orthorhombic TaBaN3 (space group No. 63) / BEEF-vdW / volume 18.3 Å^3/atom
tetragonal potassium uranate (K2UO4) (space group No. 139), (001) facet / r2SCAN / specific surface energy 0.23 J/m^2
tetragonal BeCu2GeS4 (space group No. 121) / r2SCAN+SOC (remark: The undoped crystal's own electrons and holes change the coefficient by 10 μV/K or more up to 10¹⁸ per cm³ at 600 K and up to 10¹⁹ at 900 K, and the second set's often at heavier doping and lower temperature too. Those values, of which some even have their sign reversed, hang on the gap, and on giving electrons and holes the same relaxation time. r2SCAN usually makes a gap too narrow. HSE06 gives these bands a gap of 1.53 eV) / undoped Seebeck coefficient at 600 K -175 μV/K / undoped Seebeck coefficient at 900 K -138 μV/K
MgSb2H2F14 (space group Pnma) / r2SCAN / Mg-site Vzz -0.52 ×10²¹ V/m² / ηQ(Mg) 0.57 / absolute value of eQV_zz/h at the magnesium nucleus 2.51 MHz / frequency of the uppermost Mg NQR line 0.712 MHz / H-site Vzz 3.30 ×10²¹ V/m² / ηQ(H) 0.01
rhombohedral Pt2ScSr (space group No. 166) / r2SCAN / calculated E_gap with SO coupling 0.00 eV
SrAg5Bi3 (space group Pnma) / r2SCAN / calculated density 9.22 g/cm³ / energy relative to competing phases 106 meV per atom / cohesive energy (E_coh) 2.69 eV per atom / DOS at the Fermi level 0.33 per eV per atom
tetragonal Pt6MnW (space group No. 123) / r2SCAN (remark: metallic, and in good metals electrons carry most of the heat) / ratio of bulk modulus to shear modulus 2.45 / longitudinal wave velocity 4.50 km/s / shear-wave speed cs 2.31 km/s / average sound velocity 2.59 km/s / Debye temperature (ΘD) 311 K / glass limit of κ_lat 0.83 W/m·K
Ga3N2As (space group P3m1), +2% biaxial strain in the (10-10) plane / PET-MAD-S 1.6 (machine-learned potential) / elastic strain energy 8.453 meV per atom / mean in-plane stress σ∥ (positive = tensile) 4.507 GPa
monoclinic Au2CsF7 (space group No. 15), F monovacancy (V_F), Wyckoff position 8f (0.13, 0.03, 0.05) / r2SCAN with HSE06 band edges / zero-phonon line (ZPL) for electron capture at q = +1 2.30 eV / relaxation energy E_rel (electron capture, initial charge +1) 0.82 eV / mean phonon energy Eph for capture of an electron by the +1 charge state 40 meV / configuration-coordinate crossing-point barrier for electron capture by the +1 charge state 0.66 eV / peak emission energy Eem for electron capture at charge +1 (if radiative) 1.48 eV / photoluminescence linewidth at 300 K for recombination of a conduction-band electron with the defect in charge state +1 0.53 eV
monoclinic Np2CeCa3N6 (space group No. 12) / r2SCAN / hole effective mass along the b axis 1.5 m0 / hole effective mass mh* at 32° from the (001) normal 17 m0
La3Zn4Ge4 (space group Immm) / r2SCAN / shortest Zn–Ge distance 2.44 angstrom / shortest La–Zn distance 3.23 angstrom / shortest La–Ge distance 3.26 angstrom
tetragonal DyCsS4 (space group No. 125), N replacing S (N_S) / r2SCAN+rVV10 with HSE06 band edges (remark: further charges may be stable; 4f levels left out) / (−/0) acceptor level above the valence band 0.70 eV / (−/0) acceptor level below the conduction band 1.30 eV
tetragonal PtRhRu2 (space group No. 99) / r2SCAN / unscreened free-carrier plasma energy ħω_p 8.25 eV / smallest eigenvalue of the unscreened plasma frequency tensor 6.97 eV / plasmonic figure of merit −ε′/ε″ at 633 nm 0.87 / solar energy absorption of an opaque layer 19 % / luminous transmittance of a 10 nm thick film 9 % / bandwidth of hyperbolic dispersion 0.00 eV
LiBaScAs2 (space group I-4m2) / r2SCAN / hole effective mass mh* harmonically averaged over directions 0.628 m0
rhombohedral UEu6O12 (space group No. 148) / r2SCAN / volume 14.9 Å^3/atom
LaMnSi2 (space group P21/m) / r2SCAN / resistivity × MFP, worst axis 37.1 ×10⁻¹⁶ Ω m²
monoclinic VMn3Mg2S8 (space group No. 12) / r2SCAN / E_VBM − E_VBM(opposite spin) 0.28 eV / opposite-spin conduction band edge above the CBM 0.21 eV
La3Co2Ga2 (space group Immm) / r2SCAN / calculated density 6.64 g/cm³
orthorhombic CdAsP (space group No. 24), (001) facet, terminated by 2 As over P, from the bulk band edges / HSE06 / surface electron affinity 4.31 eV
monoclinic InBiS2 (space group No. 11), (20-1) facet / r2SCAN / specific surface energy 0.37 J/m^2
monoclinic Pd2Mn (space group No. 12) / r2SCAN+rVV10 (remark: not the ground state) / average DOS within approximately ±0.2 eV of the Fermi level 0.372 states/eV per atom / spin polarisation of the electronic states near the Fermi level -24.30 % / maximum spin magnetic moment on a single atom 4.235 μB [experimental value: Pd2Mn (orthorhombic, Pnma): ordered moment = 4 μB (powder, for Mn, sample with 32 at% Mn, neutron diffraction)]
monoclinic AuAgH2F8 (space group No. 12) / HSE06 / calculated smallest valence-to-conduction band separation at the same k-point 1.98 eV / calculated E_gap with SO coupling 1.88 eV / calculated direct gap Eg,dir with spin-orbit coupling included 1.91 eV
monoclinic Al2Zn3Sr2 (space group No. 12) / r2SCAN / Sr-site Vzz 6.00 ×10²¹ V/m² / ηQ(Sr) 0.32 / absolute value of eQV_zz/h at the strontium nucleus 44.3 MHz / frequency of the uppermost Sr NQR line 7.32 MHz / Al-site Vzz 1.11 ×10²¹ V/m² / ηQ(Al) 0.83
Z-phase TaCrN (space group P4/nmm), +1% biaxial strain in the (100) plane / MACE-MPA-0 (machine-learned potential) / elastic strain energy 2.987 meV per atom / mean in-plane stress σ∥ (positive = tensile) 4.302 GPa
pyrite-type MgSe2, H in an interstitial position (H_i) / r2SCAN with HSE06 band edges (remark: further charges may be stable) / zero-phonon line (ZPL) for electron capture at q = +1 1.45 eV / relaxation energy E_rel (electron capture, initial charge +1) 1.15 eV
orthorhombic InPS4 (space group No. 20) / HSE06 / calculated smallest valence-to-conduction band separation at the same k-point 2.99 eV / calculated E_gap with SO coupling 2.99 eV [experimental value: InPS4 (I-4): band gap = 3.44 eV]
Re2O7 (space group P212121) / HSE06, corrected for spin-orbit coupling (remark: it relaxed far from the starting structure) / heat of formation -1.43 eV per atom [experimental value: formation enthalpy = -1.434 eV/atom (298 K)]
rhombohedral Sn4CaTe5 (space group No. 166), temperature: 900, bands: hse06, carriers: electrons, doping: 19 / r2SCAN's bands fitted to HSE06's (with spin-orbit coupling) / Eg of the adopted band structure in HSE06 with spin-orbit interaction 0.35 eV
trigonal ordered Ba1.5Ca0.5TiO4 (space group No. 164) / r2SCAN / band gap pressure coefficient 36.1 meV/GPa / calculated volume deformation potential of the band gap aV -2.80 eV / bulk modulus under hydrostatic loading 77.5 GPa
orthorhombic OsYB4 (space group No. 55) / r2SCAN+rVV10 / calculated bandgap 0.00 eV
monoclinic IrSiS (space group No. 14), N replacing S (N_S) / r2SCAN with HSE06 band edges / (−/0) acceptor level above the valence band 0.22 eV / (−/0) acceptor level below the conduction band 1.59 eV
HCl (space group P63mc) / PET-OMat-S (machine-learned potential) / lowest zone-centre optic mode frequency (negative when imaginary) -104.8 cm^-1